First-principles data

Within DFT-r2SCAN, KGaTeO$_5$ (space group P$\bar{1}$, #2) is found to have an atomic volume of 15.0 Å³/atom. AlBPSb (space group P3m1, #156) was studied in GW (G0W0@PBE), where its computed energy gap equals 1.20 eV. GeC (space group R-3m) (-1.2% biaxial strain in the (0001) plane) was studied in DFT-PBEsol, where its computed minimum direct energy gap equals 1.977 eV. ThCr2Si2-type LaCo$_2$Si$_2$ was studied in DFT-PBEsol, where its phonon-limited electrical resistivity at 300 K in the lowest-resistivity direction equals 11.35 μΩ-cm, its ρ$_{max}$/ρ$_{min}$ over crystal directions equals 2.29 and its electrical resistivity of a square nanowire 8 nm wide at 300 K equals 18.0 μΩ-cm. Within PBE0, SrSm$_2$Zr$_4$F$_{24}$ (space group P4/mmm, #123) (remark: 4f levels left out) is found to have a computed energy gap of 6.70 eV. Within DFT-r2SCAN, Np$_2$Ir$_3$Pb (space group P6$_3$/mmc, #194) is found to have a mass density of 17.53 g/cm³, an E$_{coh}$ per atom of 5.97 eV atom⁻¹ and a density of states at the Fermi level of 0.604 per eV per atom. Within r2SCAN+rVV10, Ba2SbI (space group R-3m) (remark: without LO-TO splitting) is found to have a highest optical phonon frequency at Γ of 112 cm^-1. Within r2SCAN+D4, NH$_4$H$_2$PBr$_2$ (space group P2$_1$/m, #11) is found to have a formation energy from the elements of -0.40 eV atom⁻¹. The (001) surface of LaZrBi (space group I4/mmm) was studied in r2SCAN+rVV10, where its surface energy γ equals 0.80 J m⁻². Within HSE06@PBE, GeSi$_2$ (space group P3m1, #156) is found to have a computed energy gap of 1.09 eV. ZrTaOs$_2$Ir$_4$ (space group I4/mmm, #139) was studied in DFT-PBE, where its atomic volume equals 15.4 Å³/atom. Within r2SCAN+rVV10, Sb$_3$AsTe$_3$ (space group R3m, #160) is found to have a formation energy from the elements of -0.03 eV atom⁻¹. ThCr2Si2-type BaRu$_2$As$_2$ was studied in DFT-r2SCAN, where its mass density equals 7.57 g/cm³, its energy relative to the most stable decomposition products equals -157 meV per atom, its E$_{coh}$ per atom equals 4.89 eV atom⁻¹ and its density of states at the Fermi level equals 0.34 per eV per atom. Within r2SCAN+rVV10, CsBeVO$_4$ (space group F$\bar{4}$3m, #216) is found to have a maximum zone-center phonon frequency without the nonanalytic correction of 983 cm^-1, a dominant Raman peak position (120–400 cm⁻¹ window) of 353 cm^-1, a scattering efficiency S of the strongest band at Raman shifts from 120 to 400 cm⁻¹ of 212.1 10⁻⁹ per cm and steradian, a combined scattering efficiency of all Raman peaks from 120 to 400 cm⁻¹ (longitudinal optical phonons omitted) of 212.1 10⁻⁹ per cm and steradian and a fraction of the full spectrum's integrated Raman intensity due to the strongest line from 120 to 400 cm⁻¹ of 37 %. Within DFT-r2SCAN, SrAgAsO$_4$ (space group Cmcm, #63) is found to have a CBM effective mass of 0.39 m_e. Within DFT-r2SCAN, Ti$_4$H$_5$ (space group R$\bar{3}$m, #166) is found to have an atomic volume of 9.1 Å³/atom. Within DFT-PBE, Ca$_2$BiVO$_6$ (space group Cmc2$_1$, #36) is found to have an atomic volume of 15.2 Å³/atom. U(BO$_3$)$_2$ (space group P$\bar{3}$m1, #164) was studied in DFT-HSE06, where its computed energy gap equals 2.93 eV. Ba4Sb2O (space group Cmcm) was studied in DFT-r2SCAN, where its atomic volume equals 36.5 Å³/atom. When Ba4Sb2O (I4/mmm) is measured, the volume is 33.55 Å³/atom (diffraction). Within PBE+D3(BJ), a sheet of InGaSSe (two layers, turned 180°, Se over Ga) is found to have a bilayer E$_{bind}$ per unit area of 0.286 J m⁻². Within DFT-PBE, ScHf$_2$B$_2$O (space group Cmmm, #65) is found to have a modulus of rigidity of 137.2 GPa and a modulus of elasticity in tension of 331 GPa. Within r2SCAN+rVV10, RbSiH3 (space group P21/m) is found to have a mass density of 2.20 g/cm³, an energy relative to the most stable decomposition products of 50 meV per atom and an E$_{coh}$ per atom of 2.73 eV atom⁻¹. Li$_2$CaHfO$_4$ (space group P2/c, #13) was studied in DFT-HSE06, where its computed energy gap equals 6.43 eV. Within DFT-r2SCAN, Th$_2$Ta$_3$O$_{11}$ (space group P$\bar{6}$2m, #189) (without spin polarization) is found to have a mass density of 8.53 g/cm³, an E$_{coh}$ per atom of 7.52 eV atom⁻¹ and a density of states at the Fermi level of 0.495 per eV per atom.